{"formula": "Hf3Al/amorphous HfO2", "xc": "r²SCAN", "remark": "a learned potential made the glass; this method failed a lab check: effective work function on HfO₂", "eWF [eV]": 3.527}
{"formula": "ottemannite Sn2S3", "sg": "#62", "xc": "PBE", "cell volume per atom [Å³/atom]": 25.5, "experiment": "volume 23.34 Å³/atom (diffraction)"}
{"formula": "BiAlO3", "sg": "Amm2", "xc": "PBEsol", "ΔHf [eV per atom]": -2.15}
{"formula": "Ir2 Si1 Sn1 Ta2", "sg": "#6", "xc": "r²SCAN shifted to the HSE06 gap", "theoretical absorption onset energy minus bandgap [eV]": 0.67, "energy at which direct absorption first reaches 10 per micrometre [eV]": 2.47, "α at 589 nm (direct transitions only) [per μm]": 0.64, "theoretical maximum power conversion efficiency of a 0.5 μm thick solar cell from direct absorption [%]": 14.1}
{"formula": "Mg2 N4 Si1 Ti1", "sg": "#31", "case": "T/K = 300", "xc": "r²SCAN", "lattice thermal conductivity [W/(m·K)]": 50, "lattice thermal conductivity κl in the absence of isotopic disorder [W/(m·K)]": 53, "phonon thermal conductivity for a grain size of 100 nm [W/(m·K)]": 22, "lattice thermal diffusivity (D_lat) [mm²/s]": 21, "volumetric heat capacity at constant volume [MJ/(m³ K)]": 2.37, "anharmonic phonon line width in % of frequency (heat-capacity-weighted average)": 0.46}
{"formula": "Ba8 In1 Sn2", "sg": "#12", "xc": "r²SCAN", "shear modulus [GPa]": 9.4, "Young's modulus [GPa]": 23.7, "ν": 0.26, "density [g/cc]": 4.64, "bulk modulus (K) [GPa]": 15.9, "Ranganathan–Ostoja-Starzewski anisotropy index": 0.66}
{"formula": "Pt2 Sr1", "sg": "#227", "xc": "PBEsol with spin–orbit coupling", "superconducting pairing gap [meV]": 0.075, "London length λL [nm]": 59, "coherence length in the superconducting state [nm]": 760, "phonon-enhanced Sommerfeld coefficient [mJ/(K² mol of formula units)]": 7.9, "spin-summed Fermi-level DOS [per eV per atom]": 0.77, "plasma frequency [eV]": 4.0}
{"formula": "Ca2In4Bi3", "sg": "C2/m", "xc": "r²SCAN+rVV10", "absorption cross section per particle volume (C_abs/V) for a small sphere immersed in water, 400 to 700 nm [μm²/μm³]": 11, "absorption cross section per particle volume (C_abs/V) for a small sphere immersed in water, 700 to 1350 nm [μm²/μm³]": 3.1}